[PET-OMAD-S (machine-learned potential)] orthorhombic GaAl4PAs4 [Imm2], at 6 GPa: lowest optical phonon at the zone centre (negative if imaginary) = 62.02 cm⁻¹
[SevenNet-l3i5 (machine-learned potential)] rhombohedral Hf2Zr3Rh [R-3m]: lowest optical phonon at the zone centre (negative if imaginary) = -61.28 cm⁻¹
[r2SCAN meta-GGA] tetragonal La2Pd2PSbO2 [P4mm], on the lattice of La2Pd2PAsO2: lowest optical phonon at the zone centre (negative if imaginary) = 58.86 cm⁻¹
[PET-OMat-S (machine-learned potential)] TiV3 [Cmcm]: lowest optical phonon at the zone centre (negative if imaginary) = 87.92 cm⁻¹
[CHGNet 0.3.0 (machine-learned potential)] tetragonal Cd2SSe [I41/amd], +0.75% biaxial strain in the (001) plane: lowest optical phonon at the zone centre (negative if imaginary) = -111.7 cm⁻¹
[DFT (PBEsol)] cubic WRu2Cu [Fm-3m]: lowest optical phonon at the zone centre (negative if imaginary) = 140.2 cm⁻¹
[r2SCAN+D3(BJ)-ATM] orthorhombic TlNbO4 [Pnc2], on the lattice of InNbO4: lowest optical phonon at the zone centre (negative if imaginary) = 82.93 cm⁻¹, mean electronic relative permittivity = 5.626, long-wavelength refractive index (mean over directions) = 2.372
[r2SCAN meta-GGA] orthorhombic sodium borofluoride, at 4.5 GPa: lowest optical phonon at the zone centre (negative if imaginary) = 30.47 cm⁻¹
[MACE-MPA-0 (machine-learned potential)] TaMn4Ru [F-43m]: lowest optical phonon at the zone centre (negative if imaginary) = -45.40 cm⁻¹
[r2SCAN meta-GGA] trigonal SrMn2Bi2 [P-3m1], on the lattice of CaMn2Bi2: lowest optical phonon at the zone centre (negative if imaginary) = 50.47 cm⁻¹
[r2SCAN meta-GGA] ZnGa2STe2Se [P1], -1.6% biaxial strain in the (100) plane: lowest optical phonon at the zone centre (negative if imaginary) = 67.45 cm⁻¹, mean electronic relative permittivity = 7.656, long-wavelength refractive index (mean over directions) = 2.767
[DFT (PBEsol)] monoclinic AgGaSTe [Cc]: lowest optical phonon at the zone centre (negative if imaginary) = 31.92 cm⁻¹
[HSE06 hybrid DFT] cubic MgScCu4 [F-43m]: lowest optical phonon at the zone centre (negative if imaginary) = 106.4 cm⁻¹
[DFT (PBEsol)] zinc-blende aluminium arsenide [F-43m], -1.5% uniaxial strain along [110]: lowest optical phonon at the zone centre (negative if imaginary) = 353.8 cm⁻¹, mean electronic relative permittivity = 9.485, long-wavelength refractive index (mean over directions) = 3.080 [measured: unstrained AlAs (F-43m): electronic permittivity 8.16; unstrained AlAs (zincblende, F-43m): refractive index 3.2 (298 K)]
[rVV10] trigonal Sn2WMoSe8 [P3m1], on the lattice of Sn2WMoS8: lowest optical phonon at the zone centre (negative if imaginary) = 17.41 cm⁻¹
[HSE06 hybrid DFT] Y2Se3 [R-3c]: lowest optical phonon at the zone centre (negative if imaginary) = 63.72 cm⁻¹